MnFe3Ni6 (space group P21/m) by DFT-r2SCAN -> average Bader charge of Mn 0.61 e, average Bader charge of Fe 0.36 e, average Bader charge of Ni -0.28 e
Y4TiSi2O9F6 (space group Cmcm) by DFT-r2SCAN -> rms vibrational amplitude of Y in the a direction at 298 K 0.066 Å, r.m.s. amplitude of vibration of yttrium parallel to the b axis at 298 K 0.065 Å, rms displacement of Y along c at 298 K 0.069 Å, rms vibrational amplitude of Ti in the a direction at 298 K 0.065 Å, r.m.s. amplitude of vibration of titanium parallel to the b axis at 298 K 0.069 Å, rms displacement of Ti along c at 298 K 0.058 Å
MoSSe3Ta (space group P3m1) by r2SCAN+D3(BJ) (remark: without LO-TO splitting) -> highest optical phonon frequency at Γ 376 cm⁻¹
Al2GeLa2S8 (space group Cmc2_1), T/K = 300 by DFT-r2SCAN -> lattice thermal conductivity (κl) along [100] 2.2 W/(m·K), b-axis lattice thermal conductivity 2.2 W/(m·K), κL along c 1.4 W/(m·K)
F3KSr (space group Pnma) by DFT-r2SCAN -> magnitude of the Sr quadrupole coupling constant 17.7 MHz, highest nuclear quadrupole resonance frequency of strontium 2.94 MHz
Ca3Fe2Si3O12 (space group Ia-3d) by rev-vdW-DF2 -> a-axis lattice constant 12.101 Å [measured: a = 12.056 Å (200 K, diffraction)]
C7H5Br2NO2 (space group P-1), uniaxial strain ε = -1% along [010] by mBEEF -> calculated VBM–CBM gap 3.0 eV
B10La2Ni (space group Pbam) by DFT-r2SCAN -> Fermi-level density of states 0.17 per eV per atom
C8H12CuN6O6 (space group P-1) by r2SCAN+rVV10 -> nearest-neighbour Cu–N distance 1.95 Å
BaPd5 (space group P6/mmm) by DFT-r2SCAN (remark: without LO-TO splitting) -> highest optical phonon frequency at Γ 223 cm⁻¹
HfMg2Ni9 (space group R-3m) by r2SCAN+SOC -> anisotropy constant K -0.29 MJ/m³, anisotropy energy E_ani -0.031 meV per magnetic atom, spin magnetization 0.22 T
Nb2IrRh (space group P4/mmm), Hf substituting for Nb, 1 in 16 by r2SCAN+SOC (remark: doubtful: it includes the strain energy of another functional's geometry) -> ΔE_sub -0.6 eV